wurtzite zinc oxide, nitrogen–fluorine defect pair (N_{O}–F_{O}) by PBE0 => association energy (positive = bound) for F_{O}⁺ + N_{O}⁰ -> (F_{O}-N_{O})⁺ 0.11 eV, association energy (positive = bound) for F_{O}⁺ + N_{O}⁻ -> (F_{O}-N_{O})⁰ 0.55 eV
Rb2BiWO4(PO4) (Ibca) by r²SCAN => E_hull 0.0 meV atom⁻¹, cohesive energy (E_coh) 5.17 eV atom⁻¹, volumetric mass density 5.26 g/cm3, ΔHf (incl. SOC) -2.212 eV atom⁻¹
TePBr (P3m1, No. 156) by HSE06+D3(BJ) => lowest optical phonon frequency at Γ (imaginary shown as negative) 81.34 cm^-1
TcTeSe (F-43m, No. 216) by r²SCAN+rVV10 => V/N 22.3 Å^3/atom
Cs16Ag8Bi7AuCl48 (I4/mmm, No. 139), (001) facet by r²SCAN => E_surf 0.21 J/m^2
Rb2Pt3S4 (Fmmm, No. 69), -1% biaxial strain in the (001) plane by PBEsol => static dielectric constant 10.3
Rb2CuCl3 (I4/mmm, No. 139) by PBEsol => calculated minimum direct band gap 2.114 eV
ZnHgSSe (P3m1), -4.5% biaxial strain in the (10-10) plane by Stillinger-Weber (force field) => V/N 22.8 Å^3/atom
Ag7Cu2 (P-1, No. 2), (100) facet, 9.6 Å film by HISS (remark: doubtful: a label or description may not fit the structure that was computed) => electronic density of states near the Fermi level (within about 0.2 eV) 0.281 states/eV per atom
BaSrCu2P2 (P-3m1, No. 164) by r²SCAN => calculated E_gap 0.00 eV
ErMoO4Cl (C2/m, No. 12), erbium-on-molybdenum antisite, in the growth that favours it most by r²SCAN with HSE06 band edges => E_form at the VBM (q = +1) 5.93 eV, E_form at the VBM (q = 0) 6.42 eV, E_form at the VBM (q = -2) 10.24 eV, E_form at the VBM (q = -3) 12.40 eV
Cu3Al2 (R-3m, No. 166) by r²SCAN => nearest-neighbour spacing d(Cu–Cu) 2.51 Å, first-neighbor distance r(Cu–Al) 2.52 Å
MgPdZnIn (Pmmm, No. 47) by r²SCAN => electronic density of states at the Fermi level N(EF) 0.29 per eV per atom
amorphous Hf12.5Al25O62.5, cadmium replacing aluminum, mean over sites by HSE06 (remark: this method failed its lab check; a learned potential made the glass; the carrier often lies away from the defect) => acceptor ionization energy (0/-) 1.00 eV, (0/-) level's depth below the conduction band minimum 4.74 eV
LiVO2(TeO3) (P212121), O vacancy, site 4a at 0.18 0.68 0.08, in the growth that favours it most by r²SCAN with HSE06 band edges (remark: further charges may be stable) => ΔHf (EF = E_VBM + Eg/2) 0.17 eV
PbGe3Se4 (Pm, No. 6) by HLE17 => calculated E_gap 0.52 eV
Mg3Rh2Pd (Cmmm, No. 65) by r²SCAN (remark: metallic, and in good metals electrons carry most of the heat) => ratio of bulk to shear moduli (K/G) 1.98, longitudinal elastic wave velocity (vl) 5.33 km s⁻¹, shear-wave speed cs 2.93 km s⁻¹, average sound velocity 3.27 km s⁻¹, Debye temperature (ΘD) 395 K, minimum lattice thermal conductivity 1.0 W/m·K
Ca4AsSbO (I4mm, No. 107), +1.6% biaxial strain in the (100) plane by HSE06 => V/N 25.0 Å^3/atom
antiferrodistortive strontium titanate, nitrogen replacing oxygen, site 4a at 0 0 0.25, in the growth that favours it most by r²SCAN with HSE06 band edges (remark: By its imaginary polar vibration the perfect crystal would distort at 0 K, and these numbers are for the undistorted form) => E_form at the VBM (q = +3) -1.97 eV, E_form at the VBM (q = +2) -0.85 eV, E_form at the VBM (q = 0) 2.14 eV, E_form at the VBM (q = -1) 3.54 eV
C28H24O4S4 (P-1, No. 2) by r²SCAN+rVV10 => hole effective mass at 8° from [101] 2.5 m_e, hole effective mass at 14° from [10−1] 4.9 m_e
MoNi8 (I4/mmm, No. 139) by r²SCAN => molybdenum site moment -0.07 μB
TiHfZrTaSe8 (Cm, No. 8), at 1 GPa by r²SCAN+rVV10 => electronic density of states near the Fermi level (within about 0.4 eV) 0.334 states/eV per atom
B6PBi3Sb2 (P3m1, No. 156) by r²SCAN => modulus of rigidity (Hill average) 78.77 GPa, Hill-averaged Young's modulus 185.7 GPa, c11 205.5 GPa, c12 48.10 GPa, c13 31.31 GPa, c33 235.6 GPa
MgNi2TeO6 (P21/c) by r²SCAN+U and HSE06 => highest LO frequency of the IR-active modes 809 cm^-1
Sr2MnReN4 (Pmmn, No. 59) by r²SCAN => Drude plasma energy ħΩ_p 1.00 eV, root-mean-square Fermi velocity 1.59 ×10⁵ m/s, ρ·λ 85.8 ×10⁻¹⁶ Ω m², lowest free-carrier plasma energy 0.59 eV, maximum Drude plasma frequency 1.41 eV, resistivity × MFP along the best axis 47.3 ×10⁻¹⁶ Ω m²
C22H15ClN2 (P-1) by HSE06 => calculated smallest direct gap 3.42 eV, calculated band gap including spin-orbit coupling 3.37 eV
iron platinum (Fddd, No. 70) by PBEsol => V/N 13.5 Å^3/atom; vs experimental value: FePt (P4/mmm): volume 13.80 Å³/atom (diffraction)
TlFeBr4 (I41/amd, No. 141) by r²SCAN+U+rVV10 => first-neighbor distance r(Fe–Br) 2.35 Å, first-neighbor distance r(Tl–Br) 3.30 Å
monoclinic HfO2 (P21/c), Al on Hf's site next to S on O's site by PBE0 (remark: a level of Al_Hf–S_O may be missing) => association energy (positive = bound) for Al_{Hf}⁻ + S_{O}⁴⁺ -> (Al_{Hf}-S_{O})³⁺ 4.08 eV, association energy (positive = bound) for Al_{Hf}⁻ + S_{O}⁰ -> (Al_{Hf}-S_{O})⁻ 1.47 eV
NaPuF5 (P-1, No. 2) by r²SCAN => E_hull 58 meV atom⁻¹, cohesive energy (E_coh) 4.87 eV atom⁻¹, volumetric mass density 6.15 g/cm3
RbUReO6 (Imm2, No. 44) by r²SCAN+U shifted to the HSE06 gap => calculated E_onset − Eg 0.21 eV, lowest photon energy with direct absorption coefficient α_dir ≥ 10 μm⁻¹ 1.06 eV, ideal PCE at 0.5 μm absorber thickness (direct transitions only) 23.1 %
GeO (Imm2) by r²SCAN+rVV10 => average Bader volume per Ge atom 22.8 Å³, average Bader volume per O atom 14.0 Å³